crystal	symmetry	functional	remark	result	experiment
O9 Sr3 Ti1 V2	C2, No. 5	r2SCAN+U	-	phonon cut-off frequency ν_max 825 cm⁻¹; phonon band centre 329 cm⁻¹; Debye temperature from the mean phonon frequency 631 K; largest gap in the vibrational density of states (VDOS) 93 cm⁻¹; vibrational zero-point energy 61.2 meV/atom; specific heat at constant volume at 298 K 0.533 J g⁻¹ K⁻¹	-
O10 Te2 V2 Zn1	P-1, No. 2	DFT (r2SCAN)	-	phonon cut-off frequency ν_max 941 cm⁻¹; highest longitudinal-optic mode frequency at the Brillouin zone centre 941 cm⁻¹; phonon band centre 375 cm⁻¹; Debye temperature from the mean phonon frequency 720 K; largest gap in the vibrational density of states (VDOS) 11 cm⁻¹; vibrational zero-point energy 69.8 meV/atom	-
Cs1 F6 Pa1	R-3, No. 148	DFT (r2SCAN)	-	phonon cut-off frequency ν_max 595 cm⁻¹; phonon band centre 207 cm⁻¹; Debye temperature from the mean phonon frequency 398 K; largest gap in the vibrational density of states (VDOS) 230 cm⁻¹; vibrational zero-point energy 38.5 meV/atom; specific heat at constant volume at 298 K 0.370 J g⁻¹ K⁻¹	-
Rh1 Te1 Y1	F-43m, No. 216	DFT (r2SCAN)	-	phonon cut-off frequency ν_max 201 cm⁻¹; highest longitudinal-optic mode frequency at the Brillouin zone centre 200 cm⁻¹; phonon band centre 136 cm⁻¹; Debye temperature from the mean phonon frequency 260 K; largest gap in the vibrational density of states (VDOS) 15 cm⁻¹; vibrational zero-point energy 25.2 meV/atom	-
D019 Fe3Sn	P6_3/mmc, No. 194	DFT (r2SCAN)	-	phonon cut-off frequency ν_max 269 cm⁻¹; phonon band centre 169 cm⁻¹; Debye temperature from the mean phonon frequency 323 K; largest gap in the vibrational density of states (VDOS) 0 cm⁻¹; vibrational zero-point energy 31.3 meV/atom; specific heat at constant volume at 298 K 0.328 J g⁻¹ K⁻¹	-
InGa2CrS6	C2/c	DFT (r2SCAN)	-	phonon cut-off frequency ν_max 410 cm⁻¹; highest longitudinal-optic mode frequency at the Brillouin zone centre 410 cm⁻¹; phonon band centre 223 cm⁻¹; Debye temperature from the mean phonon frequency 428 K; largest gap in the vibrational density of states (VDOS) 0 cm⁻¹; vibrational zero-point energy 41.5 meV/atom	-
Mn1 Se4 Y2	Fd-3m, No. 227	r2SCAN+rVV10	-	phonon cut-off frequency ν_max 249 cm⁻¹; highest longitudinal-optic mode frequency at the Brillouin zone centre 249 cm⁻¹; phonon band centre 141 cm⁻¹; Debye temperature from the mean phonon frequency 270 K; largest gap in the vibrational density of states (VDOS) 0 cm⁻¹; vibrational zero-point energy 26.2 meV/atom	-
Ni8Ge	I4/mmm	DFT (r2SCAN)	-	phonon cut-off frequency ν_max 297 cm⁻¹; phonon band centre 202 cm⁻¹; Debye temperature from the mean phonon frequency 387 K; largest gap in the vibrational density of states (VDOS) 0 cm⁻¹; vibrational zero-point energy 37.5 meV/atom; specific heat at constant volume at 298 K 0.381 J g⁻¹ K⁻¹	-
epsilon-VO(PO4)	Cc	DFT (r2SCAN)	-	phonon cut-off frequency ν_max 1201 cm⁻¹; highest longitudinal-optic mode frequency at the Brillouin zone centre 1201 cm⁻¹; phonon band centre 505 cm⁻¹; Debye temperature from the mean phonon frequency 968 K; largest gap in the vibrational density of states (VDOS) 263 cm⁻¹; vibrational zero-point energy 93.9 meV/atom	-
As3 Ge2 Hg2 P1	C2, No. 5	r2SCAN+rVV10	may be too low, without LO-TO splitting	phonon cut-off frequency ν_max 363 cm⁻¹	-
rhombohedral Cr2Se3	R-3, No. 148	DFT (r2SCAN)	may be too low, without LO-TO splitting	phonon cut-off frequency ν_max 287 cm⁻¹	-
Ba3 Bi1 O6 Sr1	R-3, No. 148	DFT (r2SCAN)	-	phonon cut-off frequency ν_max 520 cm⁻¹; phonon band centre 212 cm⁻¹; Debye temperature from the mean phonon frequency 406 K; largest gap in the vibrational density of states (VDOS) 20 cm⁻¹; vibrational zero-point energy 39.4 meV/atom; specific heat at constant volume at 298 K 0.306 J g⁻¹ K⁻¹	-
vacancy-ordered double perovskite Cs2SnCl6	-	r2SCAN+rVV10	-	phonon cut-off frequency ν_max 323 cm⁻¹; highest longitudinal-optic mode frequency at the Brillouin zone centre 322 cm⁻¹; phonon band centre 141 cm⁻¹; Debye temperature from the mean phonon frequency 270 K; largest gap in the vibrational density of states (VDOS) 51 cm⁻¹; vibrational zero-point energy 26.2 meV/atom	-
NiPNO5	Pmn21	r2SCAN+U+rVV10	-	phonon cut-off frequency ν_max 2046 cm⁻¹; highest longitudinal-optic mode frequency at the Brillouin zone centre 2046 cm⁻¹	-
rock-salt CaTe	-	r2SCAN+rVV10	-	phonon cut-off frequency ν_max 226 cm⁻¹; highest longitudinal-optic mode frequency at the Brillouin zone centre 225 cm⁻¹; phonon band centre 126 cm⁻¹; Debye temperature from the mean phonon frequency 243 K; largest gap in the vibrational density of states (VDOS) 28 cm⁻¹; vibrational zero-point energy 23.5 meV/atom	-
AgTaTeO6	P-31c	DFT (r2SCAN)	-	phonon cut-off frequency ν_max 738 cm⁻¹; phonon band centre 359 cm⁻¹; Debye temperature from the mean phonon frequency 688 K; largest gap in the vibrational density of states (VDOS) 80 cm⁻¹; vibrational zero-point energy 66.7 meV/atom; specific heat at constant volume at 298 K 0.330 J g⁻¹ K⁻¹	-
Cr1 Mn3 S6	R-3, No. 148	DFT (r2SCAN)	-	phonon cut-off frequency ν_max 332 cm⁻¹; phonon band centre 206 cm⁻¹; Debye temperature from the mean phonon frequency 395 K; largest gap in the vibrational density of states (VDOS) 0 cm⁻¹; vibrational zero-point energy 38.3 meV/atom; specific heat at constant volume at 298 K 0.556 J g⁻¹ K⁻¹	-
Ca4 Ni1 O6	R-3c, No. 167	r2SCAN+U	-	phonon cut-off frequency ν_max 617 cm⁻¹; highest longitudinal-optic mode frequency at the Brillouin zone centre 617 cm⁻¹; phonon band centre 336 cm⁻¹; Debye temperature from the mean phonon frequency 645 K; largest gap in the vibrational density of states (VDOS) 0 cm⁻¹; vibrational zero-point energy 62.6 meV/atom	-
AgZnPO4	P21/c	DFT (r2SCAN)	-	phonon cut-off frequency ν_max 1109 cm⁻¹; highest longitudinal-optic mode frequency at the Brillouin zone centre 1109 cm⁻¹; phonon band centre 415 cm⁻¹; Debye temperature from the mean phonon frequency 796 K; largest gap in the vibrational density of states (VDOS) 306 cm⁻¹; vibrational zero-point energy 77.1 meV/atom	-
Ag1 Nb1 Rb2 Se4	Fddd, No. 70	r2SCAN+rVV10	-	phonon cut-off frequency ν_max 326 cm⁻¹; highest longitudinal-optic mode frequency at the Brillouin zone centre 325 cm⁻¹; phonon band centre 122 cm⁻¹; Debye temperature from the mean phonon frequency 234 K; largest gap in the vibrational density of states (VDOS) 72 cm⁻¹; vibrational zero-point energy 22.7 meV/atom	-
Ti5VC6	C2/m	DFT (r2SCAN)	-	phonon cut-off frequency ν_max 750 cm⁻¹; phonon band centre 446 cm⁻¹; Debye temperature from the mean phonon frequency 856 K; largest gap in the vibrational density of states (VDOS) 27 cm⁻¹; vibrational zero-point energy 83.0 meV/atom; specific heat at constant volume at 298 K 0.563 J g⁻¹ K⁻¹	-
Co1 O6 P2	C2/c, No. 15	r2SCAN+U	-	phonon cut-off frequency ν_max 1374 cm⁻¹; highest longitudinal-optic mode frequency at the Brillouin zone centre 1361 cm⁻¹; phonon band centre 520 cm⁻¹; Debye temperature from the mean phonon frequency 998 K; largest gap in the vibrational density of states (VDOS) 112 cm⁻¹; vibrational zero-point energy 96.8 meV/atom	-
In1 Mo1 O4	Cmmm, No. 65	r2SCAN+U	-	phonon cut-off frequency ν_max 828 cm⁻¹; highest longitudinal-optic mode frequency at the Brillouin zone centre 820 cm⁻¹; phonon band centre 365 cm⁻¹; Debye temperature from the mean phonon frequency 699 K; largest gap in the vibrational density of states (VDOS) 0 cm⁻¹; vibrational zero-point energy 67.8 meV/atom	-
Eu1 P1 Se3	P2_1/c, No. 14	r2SCAN+rVV10	-	phonon cut-off frequency ν_max 473 cm⁻¹; phonon band centre 171 cm⁻¹; Debye temperature from the mean phonon frequency 329 K; largest gap in the vibrational density of states (VDOS) 140 cm⁻¹; vibrational zero-point energy 31.8 meV/atom; specific heat at constant volume at 298 K 0.274 J g⁻¹ K⁻¹	-
InGeS3	C2/m	r2SCAN+rVV10	-	phonon cut-off frequency ν_max 425 cm⁻¹; phonon band centre 207 cm⁻¹; Debye temperature from the mean phonon frequency 398 K; largest gap in the vibrational density of states (VDOS) 21 cm⁻¹; vibrational zero-point energy 38.6 meV/atom; specific heat at constant volume at 298 K 0.397 J g⁻¹ K⁻¹	-
In1 La2 Ni2	P4/mbm, No. 127	DFT (r2SCAN)	-	phonon cut-off frequency ν_max 146 cm⁻¹; phonon band centre 91 cm⁻¹; Debye temperature from the mean phonon frequency 175 K; largest gap in the vibrational density of states (VDOS) 0 cm⁻¹; vibrational zero-point energy 16.9 meV/atom; specific heat at constant volume at 298 K 0.240 J g⁻¹ K⁻¹	Debye temperature 226 K (tetragonal Mo2FeB2 type, single crystal, calorimetric, specific heat)
Ca3 Ga1 N3	P6_3/m, No. 176	DFT (r2SCAN)	-	phonon cut-off frequency ν_max 672 cm⁻¹; highest longitudinal-optic mode frequency at the Brillouin zone centre 672 cm⁻¹; phonon band centre 307 cm⁻¹; Debye temperature from the mean phonon frequency 588 K; largest gap in the vibrational density of states (VDOS) 103 cm⁻¹; vibrational zero-point energy 57.0 meV/atom	-
Ruddlesden–Popper Ba3Sn2O7	-	DFT (r2SCAN)	-	phonon cut-off frequency ν_max 733 cm⁻¹; highest longitudinal-optic mode frequency at the Brillouin zone centre 687 cm⁻¹; phonon band centre 276 cm⁻¹; Debye temperature from the mean phonon frequency 529 K; largest gap in the vibrational density of states (VDOS) 39 cm⁻¹; vibrational zero-point energy 51.3 meV/atom	-
B1 Cu1 S1 Se1	Cc, No. 9	DFT (r2SCAN)	-	phonon cut-off frequency ν_max 668 cm⁻¹; highest longitudinal-optic mode frequency at the Brillouin zone centre 649 cm⁻¹; phonon band centre 298 cm⁻¹; Debye temperature from the mean phonon frequency 573 K; largest gap in the vibrational density of states (VDOS) 116 cm⁻¹; vibrational zero-point energy 55.5 meV/atom	-
B1 F1 S1	P2_1/m, No. 11	r2SCAN+rVV10	-	phonon cut-off frequency ν_max 1304 cm⁻¹; highest longitudinal-optic mode frequency at the Brillouin zone centre 1276 cm⁻¹; phonon band centre 445 cm⁻¹; Debye temperature from the mean phonon frequency 854 K; largest gap in the vibrational density of states (VDOS) 412 cm⁻¹; vibrational zero-point energy 82.8 meV/atom	-
antifluorite Be2C	-	DFT (r2SCAN)	-	phonon cut-off frequency ν_max 984 cm⁻¹; highest longitudinal-optic mode frequency at the Brillouin zone centre 954 cm⁻¹; phonon band centre 625 cm⁻¹; Debye temperature from the mean phonon frequency 1199 K; largest gap in the vibrational density of states (VDOS) 0 cm⁻¹; vibrational zero-point energy 116.2 meV/atom	-
As1 Ca2 Sb1 Zn1	P2_1/m, No. 11	r2SCAN+rVV10	-	phonon cut-off frequency ν_max 289 cm⁻¹; highest longitudinal-optic mode frequency at the Brillouin zone centre 289 cm⁻¹; phonon band centre 141 cm⁻¹; Debye temperature from the mean phonon frequency 271 K; largest gap in the vibrational density of states (VDOS) 30 cm⁻¹; vibrational zero-point energy 26.2 meV/atom	-